First-principles data

Compound; Symmetry; System; Functional; Result; experiment
AuS; C2/m; temperature: 300 K; r²SCAN+rVV10; "median mean free path (MFP) of heat-conducting phonons 45 nm; median phonon group velocity (heat-carrying modes) 2.1 km s⁻¹; median lifetime of the phonons responsible for heat conduction 21 ps"; -
Ca3NbN3; Cmcm; -; GW (G0W0 from r²SCAN); "calculated E_g^dir 1.40 eV; quasi-particle pole strength at the valence band top 0.72; CBM quasiparticle weight Z 0.74; bandgap calculated with spin–orbit coupling (SOC) 1.40 eV; calculated E_g^dir (with SOC) 1.40 eV"; -
kalicinite (KHCO3); -; -; r²SCAN+rVV10; mean atomic volume 12.1 Å³ per atom; volume 12.80 Å³/atom (diffraction)
Cs2CuF4; Cmce; -; r²SCAN; "F a-axis RMS displacement at 298 K 0.132 Å; u_rms(F) along b at 298 K 0.147 Å; rms displacement of F along c at 298 K 0.147 Å"; -